First-principles data

With Boltzmann equation in r²SCAN, we obtain for Lu3TaO7 (C222_1, #20) a proportion of κL due to wave-like phonon tunnelling at 300 K (Boltzmann equation, r2SCAN) of 29.54 %, a ratio of maximum to minimum directional lattice thermal conductivity at 300 K from the Boltzmann transport equation with the r2SCAN functional of 1.46, a 300 K lattice thermal conductivity (LTC) in the lowest-κ direction from r2SCAN Boltzmann transport calculations of 1.81 W/mK, an average frequency-normalised phonon linewidth at 300 K (Boltzmann transport, r2SCAN) of 4.33 % and an orientationally averaged κ_lat at 300 K from r2SCAN of 2.15 W/mK.
With Boltzmann equation in r²SCAN, we obtain for CdPt3O6 (Cmmm) a proportion of κL due to wave-like phonon tunnelling at 300 K (Boltzmann equation, r2SCAN) of 0.44 %, a ratio of maximum to minimum directional lattice thermal conductivity at 300 K from the Boltzmann transport equation with the r2SCAN functional of 1.57, a 300 K lattice thermal conductivity (LTC) in the lowest-κ direction from r2SCAN Boltzmann transport calculations of 33.21 W/mK, an average frequency-normalised phonon linewidth at 300 K (Boltzmann transport, r2SCAN) of 0.47 % and an orientationally averaged κ_lat at 300 K from r2SCAN of 41.7 W/mK.
Calculations on CdGeP2 chalcopyrite with Boltzmann equation in r²SCAN yield a proportion of κL due to wave-like phonon tunnelling at 300 K (Boltzmann equation, r2SCAN) of 0.97 %, a ratio of maximum to minimum directional lattice thermal conductivity at 300 K from the Boltzmann transport equation with the r2SCAN functional of 1.00, a 300 K lattice thermal conductivity (LTC) in the lowest-κ direction from r2SCAN Boltzmann transport calculations of 13.97 W/mK, an average frequency-normalised phonon linewidth at 300 K (Boltzmann transport, r2SCAN) of 0.68 % and an orientationally averaged κ_lat at 300 K from r2SCAN of 14.0 W/mK. In experiments on it, the thermal conductivity is 11 W/(m K) (300 K).
Calculations on MgGa2SnN4 (I-42m, #121) with Boltzmann equation in r²SCAN yield a proportion of κL due to wave-like phonon tunnelling at 300 K (Boltzmann equation, r2SCAN) of 0.00 %, a ratio of maximum to minimum directional lattice thermal conductivity at 300 K from the Boltzmann transport equation with the r2SCAN functional of 1.03, a minimum over directions of the r2SCAN lattice thermal conductivity (LTC) at 300 K of 68.0 W/mK, an average frequency-normalised phonon linewidth at 300 K (Boltzmann transport, r2SCAN) of 0.40 % and a mean κ_lat at T = 300 K obtained by solving the phonon Boltzmann equation with r2SCAN force constants of 68.24 W/mK.
Calculations on Ge2SeS (P2_1/m, #11) with Boltzmann equation in r²SCAN+rVV10 yield a proportion of κL due to wave-like phonon tunnelling at 300 K (Boltzmann equation, r2SCAN) of 2.00 %, a ratio of maximum to minimum directional lattice thermal conductivity at 300 K from the Boltzmann transport equation with the r2SCAN functional of 6.73, a 300 K lattice thermal conductivity (LTC) in the lowest-κ direction from r2SCAN Boltzmann transport calculations of 1.24 W/mK, an average frequency-normalised phonon linewidth at 300 K (Boltzmann transport, r2SCAN) of 1.30 % and a direction-averaged lattice thermal conductivity κL at 300 K from dispersion-corrected r2SCAN of 4.26 W/mK.
With Boltzmann equation in r²SCAN, we obtain for KBaBiUO7 (Ama2, #40) a proportion of κL due to wave-like phonon tunnelling at 300 K (Boltzmann equation, r2SCAN) of 16.23 %, a ratio of maximum to minimum directional lattice thermal conductivity at 300 K from the Boltzmann transport equation with the r2SCAN functional of 1.59, a 300 K lattice thermal conductivity (LTC) in the lowest-κ direction from r2SCAN Boltzmann transport calculations of 1.91 W/mK, an average frequency-normalised phonon linewidth at 300 K (Boltzmann transport, r2SCAN) of 3.06 % and a mean κ_lat at T = 300 K obtained by solving the phonon Boltzmann equation with r2SCAN force constants of 2.52 W/mK.
With Boltzmann equation in r²SCAN, we obtain for CaFe2O4-type SrIn2O4 a proportion of κL due to wave-like phonon tunnelling at 300 K (Boltzmann equation, r2SCAN) of 6.05 %, a r2SCAN anisotropy ratio (max/min) of the lattice thermal conductivity κL at 300 K of 2.02, a minimum over directions of the r2SCAN lattice thermal conductivity (LTC) at 300 K of 5.20 W/mK, a mean relative phonon linewidth at 300 K (r2SCAN) of 2.1 % and a mean κ_lat at T = 300 K obtained by solving the phonon Boltzmann equation with r2SCAN force constants of 7.11 W/mK.
Calculations on Ag2InAlO4 (P-3m1, #164) with Boltzmann equation in r²SCAN yield a proportion of κL due to wave-like phonon tunnelling at 300 K (Boltzmann equation, r2SCAN) of 1.42 %, a ratio of maximum to minimum directional lattice thermal conductivity at 300 K from the Boltzmann transport equation with the r2SCAN functional of 1.26, a 300 K lattice thermal conductivity (LTC) in the lowest-κ direction from r2SCAN Boltzmann transport calculations of 14.37 W/mK, an average frequency-normalised phonon linewidth at 300 K (Boltzmann transport, r2SCAN) of 1.94 % and a mean κ_lat at T = 300 K obtained by solving the phonon Boltzmann equation with r2SCAN force constants of 15.62 W/mK.
Calculations on Bi2Se2S (R-3m, #166) with Boltzmann equation in r²SCAN+D4 yield a proportion of κL due to wave-like phonon tunnelling at 300 K (Boltzmann equation, r2SCAN) of 6.91 %, a mean κ_lat at T = 300 K obtained by solving the phonon Boltzmann equation with r2SCAN force constants of 2.26 W/mK, an average frequency-normalised phonon linewidth at 300 K (Boltzmann transport, r2SCAN) of 3.46 %, a 300 K lattice thermal conductivity (LTC) in the lowest-κ direction from r2SCAN Boltzmann transport calculations of 0.88 W/mK and a ratio of maximum to minimum directional lattice thermal conductivity at 300 K from the Boltzmann transport equation with the r2SCAN functional of 3.36.
Calculations on GaAlSb2 (R3m, #160) with Boltzmann equation in r²SCAN yield a proportion of κL due to wave-like phonon tunnelling at 300 K (Boltzmann equation, r2SCAN) of 0.12 %, a ratio of maximum to minimum directional lattice thermal conductivity at 300 K from the Boltzmann transport equation with the r2SCAN functional of 1.09, a 300 K lattice thermal conductivity (LTC) in the lowest-κ direction from r2SCAN Boltzmann transport calculations of 38.55 W/mK, an average frequency-normalised phonon linewidth at 300 K (Boltzmann transport, r2SCAN) of 0.38 %, a mean κ_lat at T = 300 K obtained by solving the phonon Boltzmann equation with r2SCAN force constants of 40.86 W/mK and a r²SCAN κl,avg at T = 300 K and grain size d = 20 nm of 4.34 W/mK.
Calculations on Rb2Zn3O4 (C2/c) with Boltzmann equation in r²SCAN yield a proportion of κL due to wave-like phonon tunnelling at 300 K (Boltzmann equation, r2SCAN) of 11.49 %, a ratio of maximum to minimum directional lattice thermal conductivity at 300 K from the Boltzmann transport equation with the r2SCAN functional of 1.50, a minimum over directions of the r2SCAN lattice thermal conductivity (LTC) at 300 K of 2.08 W/mK, an average frequency-normalised phonon linewidth at 300 K (Boltzmann transport, r2SCAN) of 2.59 % and a mean κ_lat at T = 300 K obtained by solving the phonon Boltzmann equation with r2SCAN force constants of 2.47 W/mK.
With Boltzmann equation in r²SCAN, we obtain for SrFeIrO6 (P312, #149) a proportion of κL due to wave-like phonon tunnelling at 300 K (Boltzmann equation, r2SCAN) of 3.00 % and a mean relative phonon linewidth at 300 K (r2SCAN) of 1.7 %.